Simulation summary

SrIr12B6 (R-3m) by r2SCAN meta-GGA → ΔHf -0.3 eV atom⁻¹
Ge3Pb6C (R3m) by BEEF-vdW (remark: doubtful: it includes the strain energy of another functional's geometry) → ΔHf 0.6 eV atom⁻¹
Mg2Ni (I4/mmm) by r2SCAN meta-GGA → ΔHf -0.1 eV atom⁻¹ [measured: Mg2Ni (P6222): formation enthalpy = -51.9 kJ/mol, or -0.179 eV/atom]
AuInTe (P3m1) by r2SCAN+rVV10 → ΔHf -0.2 eV atom⁻¹
Am2Ru2O7 (Fd-3m) by r2SCAN meta-GGA → ΔHf -2.2 eV atom⁻¹
Zr2CuZn6 (P-3m1) by PET-OMAD-S (machine-learned potential) → ΔHf -0.2 eV atom⁻¹
HfTi2Li3 (P4/mmm) by HSE06 hybrid DFT → ΔHf 0.5 eV atom⁻¹
LiTlO2 (P3m1) by RPA@r2SCAN (remark: doubtful: it includes the strain energy of another functional's geometry) → ΔHf -1.3 eV atom⁻¹
Cu2Hg2O5 (P1) by r2SCAN+rVV10 → ΔHf -0.5 eV atom⁻¹
La3YSe6 (P21/c) by r2SCAN+rVV10 → ΔHf -2.3 eV atom⁻¹
Hf2FePtSb2 (I-42d) by r2SCAN meta-GGA → ΔHf -0.7 eV atom⁻¹
PbFCl-type YOCl by r2SCAN meta-GGA → ΔHf -3.4 eV atom⁻¹ [measured: formation enthalpy = -1005 kJ/mol, or -3.472 eV/atom (powder, 298 K, solution calorimetry in 4 N HCl)]
Au2Sn (I4/mmm) by r2SCAN meta-GGA → ΔHf 0.0 eV atom⁻¹
La2NiSi (Amm2) by r2SCAN meta-GGA → ΔHf -0.6 eV atom⁻¹
KTlMnSnI6 (R3) by DFT (PBEsol) → ΔHf -0.8 eV atom⁻¹
ordered Sn0.4375Ge0.5625 (P3m1) by r2SCAN meta-GGA → ΔHf 0.1 eV atom⁻¹
Ti2Rh2Zn3 (C2/m) by r2SCAN meta-GGA → ΔHf -0.5 eV atom⁻¹
MnSeF (P3m1), ultrathin sheet, 1 layer by r2SCAN+rVV10 → ΔHf -1.5 eV atom⁻¹
BaAgSn (P4/nmm) by DFT (PBEsol) → ΔHf -0.5 eV atom⁻¹
W3TeS5 (Cmc21) by r2SCAN+rVV10 → ΔHf -0.8 eV atom⁻¹
Sr3PbO4 (Pm-3m) by DFT (PBEsol) → ΔHf -2.4 eV atom⁻¹
N2O4 (P-1) by r2SCAN+rVV10 → ΔHf -0.2 eV atom⁻¹
Sc3CoGa (P63/mmc) by DFT (PBEsol) → ΔHf -0.3 eV atom⁻¹
β′-Gd2Mo3O12 by r2SCAN meta-GGA → ΔHf -2.7 eV atom⁻¹
NbIrPb (F-43m) by RPA@r2SCAN → ΔHf -0.2 eV atom⁻¹
RbAgNpCl6 (P-31c) by r2SCAN+U → ΔHf -1.8 eV atom⁻¹
TaNbMo2P4 (P3m1) by HSE06 hybrid DFT (remark: doubtful: it includes the strain energy of another functional's geometry) → ΔHf -0.9 eV atom⁻¹
RaSrSTe (Cm) by r2SCAN+SOC (remark: doubtful: it includes the strain energy of another functional's geometry) → ΔHf -2.1 eV atom⁻¹
Ni3Be2Si (P-3m1) by r2SCAN meta-GGA → ΔHf -0.5 eV atom⁻¹
Cs4Au2SbAs (Amm2) by r2SCAN+rVV10+SOC → ΔHf -0.6 eV atom⁻¹
Zn4SSe2Te (Cmmm) by DFT (PBEsol) → ΔHf -0.4 eV atom⁻¹
Rh2ZnIn (P4/mmm) by vdW-DF2 → ΔHf -0.4 eV atom⁻¹